Computed values

Within r²SCAN, Sc₄PtAgAu₂ (R3̄m, no. 166) is found to have a 3d orbital population per Sc atom (occupied states) of 1.8, an occupied Sc 3d band centre relative to E_F of -2.40 eV, a 5d orbital population per Pt atom (occupied states) of 9.0, an occupied Pt 5d band centre relative to E_F of -3.72 eV, a 4d orbital population per Ag atom (occupied states) of 9.8 and an occupied Ag 4d band centre relative to E_F of -5.27 eV.

CuTi₂O₂(PO₄)₂ (P2₁/c, no. 14) was studied in r2SCAN+U, where its maximum spin moment within an atomic sphere equals 0.73 μB, its average spin splitting in the highest 1 eV of occupied states equals 0.024 eV, its splitting between spin-up and spin-down bands averaged over the bottom 1 eV of empty states equals 0.008 eV and its E(best non-AM order) − E(best AM order) equals 0.0 meV per magnetic atom.

Within r²SCAN, Na₂MgCl₄ (Pbam, no. 55) is found to have a nearest-neighbour Mg–Cl distance of 2.47 Å and a nearest-neighbour Na–Cl distance of 2.78 Å.

A neutral cobalt vacancy defect in Y₂CoIn₈ (P4/mmm, no. 123) (Co-rich) was studied in r²SCAN, where its unrelaxed defect formation energy equals 0.32 eV and its change in total magnetization equals 0.4 μB.

Within r2SCAN+D3(BJ), 2H-NbS2 (P63/mmc) is found to have a lattice constant a of 3.333 Å, a lattice parameter c of 11.95 Å, a mass density of 4.536 g/cm^3, an average nearest-neighbor distance ⟨d_NN⟩ of 2.472 Å, a shortest S–neighbor distance in the first coordination shell of 2.472 Å and a distance from S to its farthest first-shell neighbor of 2.472 Å. When it is measured, a = 3.33, c = 11.95 Å (X-ray diffraction) and the density is 4.41 g/cm³ (hexagonal).

Within HSE06, Cd5HgSe6 (P31m) is found to have a computed VBM–CBM gap of 1.27 eV.

Within r2SCAN+rVV10, La₃AlSe₂ (Immm, no. 71) is found to have an interband part of Im ε(ω) at a photon energy of 3 eV of 4.8 and an interband part of Im ε(ω) at a photon energy of 5 eV of 6.0.

Within r²SCAN, TiCrPd₁₄ (P4/mmm, no. 123) is found to have a formation energy of -0.23 eV per atom.

A free-standing 2D crystal of GaCl (C2/m, no. 12) (layer count 4) was studied in r2SCAN+D4, where its cleavage energy E_cl equals 0.20 J/m^2.

TiW(PO₄)₃ (R3c, no. 161) was studied in r2SCAN+U, where its Néel point equals 1.6 K, its mean-field estimate of the ordering temperature equals 2.2 K, its T_CW equals -2.2 K, its magnon band width equals 1.1 meV and its max. magnon speed equals 0.62 km s⁻¹.

Within r²SCAN, Tl₄Mg₃SnF₁₂ (Im3̄m, no. 229) is found to have a formation energy of -2.81 eV per atom.

TaNiRuIr (Pmmm) was studied in r²SCAN, where its bare Drude plasma energy equals 5.24 eV, its minimum unscreened ħω_p over polarizations equals 4.41 eV, its energy of the lowest plasmon mode equals 14.66 eV, its solar absorptance at zero transmittance equals 39 %, its fraction of daylight transmitted by a 10-nm-thick film equals 10 % and its hyperbolic bandwidth equals 0.00 eV.

C₂₀H₁₂Cd₃N₂O₁₂ (P1̄, no. 2) was studied in r2SCAN+rVV10, where its effective hole mass along a direction 3° from the a axis equals 2.2 m_0 and its hole effective mass at 11° from the c axis equals 28 m_0.

Within r²SCAN, Sr3ZnGa3 (C2/m) is found to have a V_zz(Zn) of 4.81 ×10²¹ V/m², an asymmetry parameter of the electric field gradient at Zn of 0.08, an abs(C_Q) for Zn of 14.2 MHz and a highest nuclear quadrupole resonance frequency of zinc of 4.25 MHz.

Within r2SCAN+U+rVV10, K₂CoBr₅ (I4mm, no. 107) is found to have a formation energy of -1.17 eV per atom.

NiFe₂SiO₆ (P1̄, no. 2) was studied in r2SCAN+U, where its E_hull (compound itself excluded from the hull) equals 45 meV per atom.